DFT results

Crystal & Space group & Case & Functional & Result & measured \\
\hline
CoFe$_6$Ge & R$\bar{3}$m & - & DFT (r2SCAN) & density 8.20 g/cm³; energy above competing phases 20 meV/atom; cohesive energy 4.66 eV/atom; states at Fermi level 0.54 per eV per atom & - \\
Heusler AlCo$_2$Nb & - & -0.5% uniaxial strain along [001] & DFT (PBEsol) & density 7.734 g/cm³; mean distance to the nearest neighbour 2.550 Å; shortest distance from Al to its first shell of neighbours 2.550 Å; longest distance from Al to its first shell of neighbours 2.550 Å; mean transverse strain 0.171 % & - \\
Ba2Zn3Se5 & Pca21 & - & DFT (r2SCAN) & density 5.03 g/cm³; energy above competing phases 30 meV/atom; cohesive energy 3.55 eV/atom & - \\
BiAu$_3$Na$_2$RbAs & R3m & - & hybrid DFT (HSE06) & density 7.731 g/cm³; mean distance to the nearest neighbour 2.893 Å; lattice constant a 5.961 Å; lattice constant c 21.07 Å; mean distance from the As site to its 3 nearest neighbours 2.518 Å & - \\
Sn$_2$CdBeAs$_4$ & I$\bar{4}$2m & - & DFT (r2SCAN) & density 5.46 g/cm³; energy above competing phases 12 meV/atom; cohesive energy 3.07 eV/atom & - \\
WHg$_2$O$_5$ & P1 & - & DFT (r2SCAN) & density 7.18 g/cm³; energy above competing phases 83 meV/atom; cohesive energy 4.19 eV/atom & - \\
Mn$_2$Ti$_4$O & Fd$\bar{3}$m & - & DFT (r2SCAN) & density 5.61 g/cm³; cohesive energy 4.93 eV/atom; states at Fermi level 0.63 per eV per atom & - \\
IrCo$_3$ & Amm2 & - & DFT (r2SCAN) & density 13.00 g/cm³; cohesive energy 5.30 eV/atom; states at Fermi level 0.83 per eV per atom & - \\
Fe2Be15B2 & R-3m & - & DFT (r2SCAN) & density 3.08 g/cm³; energy above competing phases 19 meV/atom; cohesive energy 4.21 eV/atom; states at Fermi level 0.06 per eV per atom & - \\
Li$_2$SiO$_3$ & Cmc2$_1$ & - & DFT (r2SCAN) & density 2.55 g/cm³; energy above competing phases -42 meV/atom; cohesive energy 5.44 eV/atom & density 2.52 g/cm³ (298 K) \\
BeMgO$_2$ & I$\bar{4}$2d & - & DFT (r2SCAN) & density 3.00 g/cm³; energy above competing phases 150 meV/atom; cohesive energy 5.62 eV/atom & - \\
infinite-layer SrCuO2 & P4/mmm & - & DFT (r2SCAN) & density 5.747 g/cm³; mean distance to the nearest neighbour 2.121 Å; lattice constant a 3.916 Å; lattice constant c 3.451 Å; mean distance from the Cu site to its 4 nearest neighbours 1.958 Å & a = 3.926, c = 3.432 Å (powder); SrCuO2 (Cmcm): density 5.32 g/cm³ (single crystal, X-ray density) \\
IrHfAg$_2$O$_5$ & C2/m & - & DFT (r2SCAN) & density 9.48 g/cm³; energy above competing phases 171 meV/atom; cohesive energy 5.18 eV/atom & - \\
VScN$_2$ & Fd$\bar{3}$m & - & DFT (r2SCAN) & density 5.14 g/cm³; energy above competing phases 51 meV/atom; cohesive energy 6.29 eV/atom; states at Fermi level 0.12 per eV per atom & - \\
Rb2PdAs2 & Cmcm & - & r2SCAN+rVV10 & density 4.73 g/cm³; energy above competing phases -79 meV/atom; cohesive energy 3.05 eV/atom & - \\
Li6BeO4 & P63mc & - & DFT (r2SCAN) & density 2.28 g/cm³; energy above competing phases 15 meV/atom; cohesive energy 4.39 eV/atom & - \\